Calculated properties

| Formula | Space group | Case | measured | Functional | Remark | Result |
|---|---|---|---|---|---|---|
| CaSnO3 | Pnma, orthorhombic | - | volume = 12.42 Å³/atom (diffraction) | r2SCAN+rVV10 | - | volume 12 Å³ per atom |
| Sr2Fe2OSe2F2 | I4/mmm, tetragonal | - | - | DFT-HSE06 | - | calculated least direct gap 3.06 eV |
| MgVO3 | Cmcm, orthorhombic | - | - | DFT-r2SCAN | - | bulk modulus 120 GPa |
| La3Zn2Ag | P-3m1, trigonal | - | - | DFT-PBEsol | - | energy of formation -0.3 eV per atom |
| Hf2Ag | I4/mmm, tetragonal | - | - | DFT-r2SCAN | - | energy of formation -0.1 eV per atom |
| HfPtS2Se2 | Pm, monoclinic | 2D sheet, 1L | - | r2SCAN+D3(BJ) | - | cleavage energy 0.4 J/m² |
| VAu3 | Pm-3m, cubic | - | - | DFT-r2SCAN | - | density 15.59 g/cm³; cohesive energy 3.74 eV/atom; states at Fermi level 0.67 per eV per atom |
| K2ThSb2 | P-3m1, trigonal | - | - | r2SCAN+rVV10 | - | net moment 0.0 μB per atom |
| KNaTe(001) surface | Pnma, orthorhombic | 9.2 Å thick film | - | MACE-MPA-0 (machine-learned potential) | - | surface energy 0.3 J/m² |
| Ti2Be3 | Fdd2, orthorhombic | - | - | a learned potential, on a structure that the potential relaxed and DFT didn't | - | volume by a learned potential, on a structure that it relaxed and DFT didn't 11.91 Å³ per atom; formation energy by a learned potential, on a structure that it relaxed and DFT didn't -0.080 eV per atom; energy above rivals by a learned potential, on a structure that it relaxed and DFT didn't 70 meV per atom |
| YIr3B2 | P6/mmm, hexagonal | - | YIr3B2 (C2/m): volume = 13.18 Å³/atom (diffraction) | DFT-r2SCAN | - | volume 13 Å³ per atom |
| K2LiTlCl6 | Fm-3m, cubic | - | - | DFT-r2SCAN | - | density 3.13 g/cm³; energy above competing phases 33 meV/atom; cohesive energy 2.98 eV/atom |
| paraelectric SbSI | Pnma, orthorhombic | - | density = 5.33 g/cm³ (308 K, X-ray) | r2SCAN+rVV10 | - | density 5.17 g/cm³; energy above competing phases -39 meV/atom; cohesive energy 2.82 eV/atom |
| α-Hf | - | pressure: 1.5 GPa | - | DFT-PBE | - | density of states within about 0.2 eV of the Fermi level 0.781 states/eV per atom; mean Fermi velocity 3.710 10⁵ m/s |
| ordered In0.5Ga0.5N | P3m1, trigonal | uniaxial strain ∥ [0001]: +2.4% | - | GFN1-xTB (tight binding) | - | volume 15 Å³ per atom |
| tetragonal MnFeAs | - | - | - | DFT-r2SCAN | - | density 7.02 g/cm³; energy above competing phases 7 meV/atom; cohesive energy 3.88 eV/atom; states at Fermi level 0.04 per eV per atom |
| HfPSe | P4/nmm, tetragonal | - | - | DFT-r2SCAN | - | energy of formation -1.2 eV per atom |
| TiNbMoAl | F-43m, cubic | at the lattice parameters of TiNbMoRu | - | DFT-PBEsol | doubtful | electron-phonon coupling constant λ 0.076; electrons' mean free path at 300 K 28.08 nm |
| V2O5 | Fdd2, orthorhombic | - | V2O5 (Pmmn): band gap = 2.34 eV | DFT-HSE06 | - | calculated band gap 4.3 eV |
| NbWS2Se2 | P3m1 | -2.4% biaxial strain in the (0001) plane, other dimensions held | - | GFN1-xTB (tight binding) | - | calculated band gap 0.0 eV |
| AgZn2GaSe4 | I-4 | - | - | DFT-HSE06 | - | calculated least direct gap 1.58 eV |
| RbZn2(BO3)F2 | R32, rhombohedral | - | - | r2SCAN+rVV10 | - | shear modulus 29 GPa; Young's modulus 70 GPa |
| Sr2H3NO6 | P-62m, hexagonal | - | - | TASK | doubtful: the differences between the cells may be largely numerical noise or rounding | hole mass (harmonic mean over directions) 4.493 m_e |
| ZrWN | P3m1, trigonal | - | - | DFT (LDA) | - | density of states within about 0.2 eV of the Fermi level 0.303 states/eV per atom; mean Fermi velocity 6.401 10⁵ m/s |
| CaHfF6 | Fm-3m, cubic | - | - | a fit to the RPA's screening (on r2SCAN's bands) | - | inverse range of the screening 1.33 Å⁻¹ |
| Ba3CoO4 | R-3c | - | - | DFT-r2SCAN | - | density 5.97 g/cm³; energy above competing phases -17 meV/atom; cohesive energy 5.20 eV/atom |
| Na2TiS3 | C2/m | - | - | r2SCAN, of the electrons alone, at long wavelengths | - | birefringence 0.686; refractive index 2.723 |
| Sr3Ga3SiGe2H3 | R3, rhombohedral | - | - | DFT-PBEsol | - | transverse speed of sound in a polycrystal 2.985 km/s; elastic Debye temperature 370.7 K |
| In4P2AsSb | Pm, monoclinic | - | - | DFT-r2SCAN | - | lowest optical phonon at the zone centre (negative if imaginary) 35.41 cm⁻¹ |
| ZrTaC2 | P4/mmm, tetragonal | - | - | DFT (LDA) | - | density of states within about 0.2 eV of the Fermi level 0.285 states/eV per atom; mean Fermi velocity 7.350 10⁵ m/s |
| ZrNiP | Pnma | - | - | DFT-r2SCAN | - | density 7.11 g/cm³; energy above competing phases 62 meV/atom; cohesive energy 5.77 eV/atom; states at Fermi level 0.45 per eV per atom |
| SrBiSbO6 | P312, trigonal | - | - | DFT-r2SCAN | - | density 6.21 g/cm³; energy above competing phases 15 meV/atom; cohesive energy 4.41 eV/atom |